Simulation summary

the learned potential PET-MAD, at its own relaxed structure and not DFT's run on IrYB in #14 finished: volume after relaxation with a machine learning potential = 17.42 Å³ per atom, MLIP formation energy (MLIP-relaxed structures) = -0.841 eV atom⁻¹, machine-learned force field energy above the hull of competing phases at MLFF-optimised geometries = -18 meV per atom
the learned potential PET-MAD, at its own relaxed structure and not DFT's run on TaO in #221 finished: volume after relaxation with a machine learning potential = 12.33 Å³ per atom, MLIP formation energy (MLIP-relaxed structures) = -2.131 eV atom⁻¹, machine-learned force field energy above the hull of competing phases at MLFF-optimised geometries = 42 meV per atom [experimental value: TaO (Fm-3m): volume 10.81 Å³/atom (diffraction)]